[r2SCAN meta-GGA] Al2Ge3Sr3 (Cmcm, No. 63): field gradient Vzz (Al) = 0.76 ×10²¹ V/m², field gradient's asymmetry (Al) = 0.83, quadrupole coupling size (Al) = 2.71 MHz, highest NQR line (Al) = 0.737 MHz
[GGA-PBEsol] As2Co2La (I4/mmm, No. 139): phonon-limited resistivity at 300 K = 30.0 μΩ cm
[HSE06 hybrid DFT] LiRb2Te2Tl (Ibam, No. 72): computed band gap = 1.72 eV
[r2SCAN+rVV10 with HSE06 band edges] tantalum(110)–magnesium fluoride (110) interface: electron barrier = 2.66 eV
[r2SCAN with spin–orbit coupling] MnNi15Sb4 (P4/mmm, No. 123): spin magnetisation = 0.32 T
[r2SCAN meta-GGA] Heusler ScCu2In (Fm-3m), (111) surface, ending in Sc over Cu: work function = 2.86 eV
[r2SCAN shifted to the HSE06 gap] LiClO4·H2O (C2/c, No. 15): refractive index at 589 nm (at 40° from a) = 1.56, refractive index at 589 nm (along b) = 1.58, refractive index at 589 nm (at 18° from c) = 1.58
[r2SCAN meta-GGA] Cu2Cd Laves phase (P63/mmc): density = 9.28 g/cm³, energy above competing phases = 10 meV/atom, cohesive energy = 2.95 eV/atom, states at Fermi level = 0.33 per eV per atom
[HSE06 hybrid DFT] ordered Ba1.5Ca0.5LaCu3O7 (Cmm2, No. 35): computed band gap = 0.00 eV
[r2SCAN+rVV10 with HSE06 band edges] Rb2Pt3S4 (Fmmm), N on S's site, in the growth that favours it most: formation energy with Fermi level at valence band top (charge +1) = 2.82 eV, formation energy with Fermi level at valence band top (charge 0) = 3.11 eV, formation energy with Fermi level at valence band top (charge -1) = 4.20 eV
[DD-r2SCANH+SOC] CaClMgP (R-3m, No. 166): computed band gap = 3.61 eV
[r2SCAN meta-GGA] NiPd3Sn6 (P21/c, No. 14): states at the Fermi level per eV per atom of its element (Ni 3d) = 0.34, states at the Fermi level per eV per atom of its element (Pd 4d) = 0.20, states at the Fermi level per eV per atom of its element (Sn 5s) = 0.086, states at the Fermi level per eV per atom of its element (Sn 5p) = 0.35
[HSE06 hybrid DFT] α-gallium nitride, Fe-vacancy pair (Fe_Ga–V_Ga) (remark: another spin is within 0.1 eV): net spin moment (charge +1) = 3 μB, net spin moment (charge 0) = 2 μB, net spin moment (charge -1) = 3 μB, net spin moment (charge -2) = 6 μB
[r2SCAN+U] O5RuTi2 (Pmn21, No. 31): volume = 10.7 Å³/atom
[r2SCAN+rVV10] SbSi (C2/m, No. 12): hole density of states mass = 1.4 m_e, effective density of valence states at 300 K = 4e+19 per cm³, distance to the next valence band = 0.24 eV
[r2SCAN+rVV10] BrSrTeTl (R3m, No. 160): energy above hull = 47 meV/atom, cohesive energy = 3.57 eV/atom, density = 5.60 g/cm³, formation energy with spin-orbit coupling = -1.466 eV/atom
[r2SCAN meta-GGA] AsN2Ti4 (Cmcm, No. 63): width of hyperbolic range = 0.00 eV, mean interband ε2 from 800 to 2500 nm = 45
[HISS] silver bifluoride (P63/mmc, No. 194): computed smallest direct gap = 4.664 eV
[r2SCAN meta-GGA] Y4Pd3Ga16 (P4/mmm): resistivity times mean free path along worst axis = 51.4 ×10⁻¹⁶ Ω m²
[HSE06 hybrid DFT] Ra3Y2Cu2PtO10 (C2/m): sizes of the largest moments within atomic spheres (Cu) = 0.69 μB
[r2SCAN meta-GGA] zinc silicate (Pc, No. 7): electronic permittivity = 3.01, lowest optical vibration at Γ = 100 cm⁻¹, highest vibration at Γ, with the longitudinal shift = 997 cm⁻¹, mean frequency of the polar vibrations = 298 cm⁻¹
[r2SCAN+rVV10 with HSE06 band edges] silicon(111) [Fd-3m]/magnesium molybdate (110) [C2/m] junction: valence offset (film less substrate) = 3.98 eV
[r2SCAN meta-GGA] Hf4Ti2Al3C3 (C2/c): mean Bader basin volume (Hf) = 14.1 Å³, mean Bader basin volume (Ti) = 10.1 Å³, mean Bader basin volume (Al) = 23.4 Å³, mean Bader basin volume (C) = 13.5 Å³
[r2SCAN+rVV10] C18H10N4O4Zn (P-1, No. 2), (01-1) slab, terminated by a half layer of C, with H beneath, from the bulk band edges: surface electron affinity = 3.45 eV
[r2SCAN+rVV10] amorphous La54Si28Ta18 oxide (remark: a learned potential made the glass): density = 5.774 g/cm³, Young's modulus = 81.435 GPa, mean coordination of the cations = 6.075, mean bond length = 2.256 Å, formation energy = -3.473 eV/atom
[r2SCAN+rVV10] K2LaTe4U (P2/m, No. 10): nearest neighbours (U–Te) = 3.20 Å, nearest neighbours (La–Te) = 3.23 Å, nearest neighbours (K–Te) = 3.50 Å
[r2SCAN meta-GGA] CaNi2Pd (R-3m, No. 166): field gradient Vzz (Ni) = 0.82 ×10²¹ V/m², field gradient's asymmetry (Ni) = 0.02, quadrupole coupling size (Ni) = 3.23 MHz, highest NQR line (Ni) = 1.61 MHz
[rigid-ion Morse (force field)] pyrite-type tin dioxide (Pa-3, No. 205), +2.25% shear strain between [110] and [001] (remark: without LO-TO splitting): highest zone-center phonon frequency = 777 cm-1; vs measured: unstrained SnO2 (rutile, P42/mnm): highest zone-centre phonon = 779.2 cm⁻¹ (powder, Raman)
[r2SCAN meta-GGA] Ta7W5 (P4/mmm, No. 123), (001) slab: surface energy = 2.89 J/m2
[r2SCAN meta-GGA] BaFe4O7 (P63/m, No. 176): net magnetic moment = 0.00 μB/atom
[r2SCAN meta-GGA] Na5O4Pb (Pmmn, No. 59): nearest neighbours (Pb–O) = 2.16 Å, nearest neighbours (Na–O) = 2.30 Å
[r2SCAN+U] Ba3Mn2O9Sc (P-3m1, No. 164): plasma frequency = 1.41 eV, rms Fermi velocity = 1.77 ×10⁵ m/s, resistivity times mean free path = 46.7 ×10⁻¹⁶ Ω m², lowest plasma frequency = 1.04 eV, highest plasma frequency = 1.57 eV, resistivity times mean free path along best axis = 38.4 ×10⁻¹⁶ Ω m²